Computed values

With r²SCAN, we obtain for Nb2Pd9In in P4/mmm a bulk modulus of 190 GPa.
With MACE-MPA-0 (machine-learned potential), we obtain for the Ta-Mn-Ni compound TaMn3Ni12 in No. 123 a bulk modulus of 201 GPa.
Calculations on the W-Ir-Ag compound WIr4Ag3 in No. 139 with PET-OMat-S (machine-learned potential) yield a bulk modulus of 197 GPa.
Calculations on Th3IrSe2 in C2/m with r²SCAN yield a bulk modulus of 75 GPa.
Calculations on Ba2Cu2CoO2S2 in No. 139 with r²SCAN yield a bulk modulus of 85 GPa.
With GGA-PBEsol, we obtain for AlY in Pm-3m a bulk modulus of 68 GPa.
Calculations on BaSrNiWO6 in F-43m with r2SCAN+U yield a bulk modulus of 150 GPa.
With r²SCAN, we obtain for the La-Ni compound La2Ni in No. 62 a bulk modulus of 40 GPa.
With GGA-PBEsol, we obtain for NaAlBiH (sodium aluminum bismuth hydride) in No. 186 a bulk modulus of 25 GPa.
Calculations on TiVN2 (titanium vanadium nitride) in No. 227 with GGA-PBEsol yield a bulk modulus of 323 GPa.
With r2SCAN+rVV10, we obtain for Ca3Se2S in No. 71 a bulk modulus of 57 GPa.
Calculations on the Ba-Mg-Bi compound Ba2MgBi2 in No. 72 with PET-OMat-S (machine-learned potential) yield a bulk modulus of 27 GPa.
Calculations on InAl7N5AsP2 in No. 6 with GGA-PBEsol yield a bulk modulus of 120 GPa.
Calculations on WCo3B2 (tungsten cobalt boride) in No. 166 with r²SCAN yield a bulk modulus of 303 GPa.
Calculations on Ta2AlC MAX phase in P63/mmc with PBE0 yield a bulk modulus of 206 GPa. Measurements on it find a bulk modulus of 251 GPa (by compression in a diamond-anvil cell).
With EAM (force field), we obtain for the Co-Pd compound Co3Pd2 in No. 123 a bulk modulus of 188 GPa.
With r²SCAN, we obtain for the La-Co-Pd compound La8CoPd2 in No. 12 a bulk modulus of 29 GPa.
Calculations on Rh3GeB in No. 127 with r²SCAN yield a bulk modulus of 227 GPa.
With r²SCAN, we obtain for AgGe3Te4 in No. 6 a bulk modulus of 37 GPa.
Calculations on ordered LaCu2Ge1.5Si0.5 in No. 115 with r²SCAN yield a bulk modulus of 103 GPa.
With r²SCAN, we obtain for ordered Ba0.2Sr0.8O in No. 166 a bulk modulus of 89 GPa.
With r²SCAN, we obtain for the Th-Co-Ga compound Th2Co3Ga in No. 194 a bulk modulus of 104 GPa.
With GGA-PBEsol, we obtain for HfTaGe in I4/mmm a bulk modulus of 169 GPa.
With r²SCAN, we obtain for AlSi2AsTe6 in No. 146 a bulk modulus of 21 GPa.